{"formula": "GaAl7O12", "sg": "R-3", "case": "native Al interstitial", "xc": "DD-RSH-CAM", "remark": "further charges may be stable", "emission width at 300 K (hole capture at charge +2) [eV]": 1.05}
{"formula": "UCuSn", "sg": "P6_3/mmc", "xc": "r2SCAN meta-GGA", "bulk modulus [GPa]": 77}
{"formula": "Hg8Pb3", "sg": "P-1", "xc": "r2SCAN meta-GGA", "formation energy [eV per atom]": 0.02}
{"formula": "AlVO3", "sg": "R3c", "xc": "r2SCAN+U", "shear modulus [GPa]": 102, "Young's modulus [GPa]": 267}
{"formula": "BaSrCo4P8", "sg": "P4/mmm", "case": "ε_biax = +2% in the (001) plane", "xc": "TM", "reflectance at 589 nm [%]": 44.95, "refractive index at 589 nm": 3.010, "extinction coefficient at 589 nm": 2.407, "refractive index at 193 nm": 2.093, "extinction coefficient at 193 nm": 1.925}
{"formula": "a-W0.63B0.37", "xc": "r2SCAN meta-GGA", "remark": "a learned potential made the glass", "harmonic heat capacity (500 K) [J/(g K)]": 0.191, "harmonic heat capacity (600 K) [J/(g K)]": 0.196}
{"formula": "RbTlCoBr4", "sg": "P21/m", "xc": "r2SCAN+U+rVV10", "Curie Weiss temperature [K]": -7.8}
{"formula": "Tm2Mo2C3", "sg": "C2/m", "case": "(20-1)-oriented surface, terminated by a half layer of C, with Tm beneath", "xc": "r2SCAN meta-GGA", "tensile surface stress averaged over directions [N/m]": -1.1}
{"formula": "C13H16N4O2", "sg": "P2_12_12", "xc": "r2SCAN+rVV10 shifted to the HSE06 gap", "refractive index at long wavelengths": 1.72, "electronic permittivity": 2.95, "refractive index at 589 nm": 1.75, "birefringence at long wavelengths": 0.075, "birefringence at 589 nm": 0.086, "Abbe number": 32}
{"formula": "CaMgPb2P4", "sg": "I-4", "xc": "DFT (PBEsol)", "electron effective mass [electron masses]": 0.11}
{"formula": "Mo12Ga2AlSi", "sg": "Pmmm", "xc": "r2SCAN meta-GGA", "computed band gap [eV]": 0.00}
{"formula": "LiAlO2", "sg": "Cm", "xc": "HSE06 hybrid DFT", "formation energy [eV per atom]": -2.75, "lab value": "LiAlO2 (P41212): formation enthalpy -1190 kJ/mol, or -3.08 eV/atom (298 K, Kubaschewski's thermochemical tables)"}